DFT results

DFT (r2SCAN) predicts that Au$_{2}$SrP$_{4}$ (space group Fddd, No. 70) (at a temperature of 600 K) has a κ$_{L}$ along a of 1.6 W/m-K, a κ$_{L}$,b of 1.8 W/m-K and a phonon thermal conductivity parallel to c of 0.40 W/m-K.

r²SCAN+rVV10 predicts that C$_{8}$H$_{24}$AsInSi$_{2}$ (space group P$\bar{1}$, No. 2) has a m$_{e}$* of 0.55 mₑ.

DFT (r2SCAN) gives the Si/Si$_{0.75}$Ge$_{0.25}$(001) heterostructure with N replacing an interfacial Ge or Si atom (1.66·10¹⁴ at./cm²) (remark: another sort of site lies lower; the alloy is an ordered stand-in; a nearly equal site gives another shift) a relative energy (Ge site in the 2nd atomic layer of Si$_{0.75}$Ge$_{0.25}$ vs. main interface site) of 0.04 eV, a relative energy (Si site in the 2nd atomic layer of Si$_{0.75}$Ge$_{0.25}$ vs. main interface site) of 0.00 eV, an energy on the Si site in the first atomic layer of Si$_{0.75}$Ge$_{0.25}$ relative to the main interface site of 0.06 eV, an energy change on moving from the main interface site to an interstitial site in the interface of -0.38 eV, an E(Si site, 2nd atomic layer of Si) − E(main interface site) of 0.14 eV and an energy of the substitutional solute deep inside the Si region, relative to the primary interface site of 0.12 eV.

r²SCAN with HSE06 band edges gives a sulfur self-interstitial (S$_{\mathrm{i}}$) in sulvanite-type TaCu$_{3}$S$_{4}$ (space group P$\bar{4}$3m, No. 215) a ZPL (e⁻ capture at q = +1) of 2.30 eV, a Franck–Condon shift for electron capture at charge +1 of 0.16 eV, a mean energy of the phonons coupled to electron capture by a center of charge +1 of 22 meV, a Huang–Rhys factor S (lower bound, electron capture, q = +1) of 7.3, a configuration-coordinate crossing-point barrier for electron capture by the +1 charge state of 7.02 eV and a photoluminescence peak energy for radiative recombination of a conduction-band electron with the defect in charge state +1 of 2.14 eV.

DFT (r2SCAN) gives BaSr2IrO6 (space group P21/c) an electron density-of-states effective mass of 5.0 mₑ, a N$_{c}$ at room temperature of 2.8e+20 cm^-3, a spacing of the two lowest conduction bands in the spin channel of the CBM of 0.00 eV, an effective mass (holes) of 10 mₑ, a density of states effective mass of holes of 6.4 mₑ and an effective valence band density of states (300 K) of 4.1e+20 cm^-3.

hybrid DFT (HSE06) gives CaO (space group P6$_{3}$/mmc, No. 194) a theoretical minimum direct band gap of 4.425 eV. Measurements on CaO (Fm-3m) find a smallest direct gap of 7.08 eV (assigned to Γ though others put the least direct gap at X, at an unstated temperature).

r²SCAN+rVV10 predicts that Ni$_{7}$Fe$_{5}$ (space group C2/m, No. 12) has an elongation of the Wulff shape of 1.01, an equilibrium morphology flatness of 1.009, a Wulff-averaged surface energy of 2.67 J/m2, an E$_{f}$ of a 5 nm nanoparticle of 0.166 eV atom⁻¹ and a sphericity of the Wulff shape of 0.95.

DFT (r2SCAN) predicts that SnZnRh (space group P4/nmm, No. 129) has an incompressibility of 135 GPa.

DFT (r2SCAN) gives SnNbZr$_{2}$ (space group P4/mmm, No. 123) an unscreened Drude plasma energy of 3.82 eV, a minimum Drude plasma frequency over polarization directions of 3.53 eV, a lowest plasmon frequency of 17.31 eV, an opaque-surface solar absorptance α$_{sol}$ of 43 %, a daylight transmission at 10 nm thickness of 20 % and a width of the photon-energy range with hyperbolic dispersion of 0.00 eV.

r²SCAN+rVV10 gives the 2D heterostructure antimonene/BiTeI (remark: unreliable, as it has next to no gap) an interlayer binding energy of 11.00 meV Å⁻² and a van der Waals gap of 3.727 Å.

DFT (r2SCAN) predicts that a (110)-oriented surface of Rh$_{5}$CrMg$_{2}$B$_{2}$ (space group P4/mbm, No. 127) (terminated by MgRh$_{2}$ over B) has a workfunction of 4.5 eV.

r²SCAN+rVV10 with HSE06 band edges gives Ti (0001) (P6$_{3}$/mmc) on AlP (111)A (F$\bar{4}$3m) (remark: this method failed a lab check: a barrier's change between two metals on one substrate) an n-type barrier height of 0.528 eV and a p-type barrier height of 1.74 eV.